According to vdW-DF2, wurtzite CdS in P63mc has a rigidity modulus μ of the isotropic aggregate of 15.1 GPa, an E (polycrystalline average) of 40.8 GPa, an isotropic Poisson ratio ν of 0.353, an elastic tensor component C11 of 67.4 GPa, an elastic tensor component C12 of 38.3 GPa and an elastic tensor component C13 of 31.7 GPa. As measured, CdS (P63mc) has a shear modulus of 15 GPa (hexagonal, 293 K, polycrystal average from single-crystal data), a Young's modulus of 41 GPa (polycrystal, 298 K), a Poisson's ratio of 0.38 (hexagonal, polycrystal, 293 K), a C11 of 86.5 GPa, a C12 of 58.1 GPa (hexagonal, single crystal) and a C13 of 51 GPa.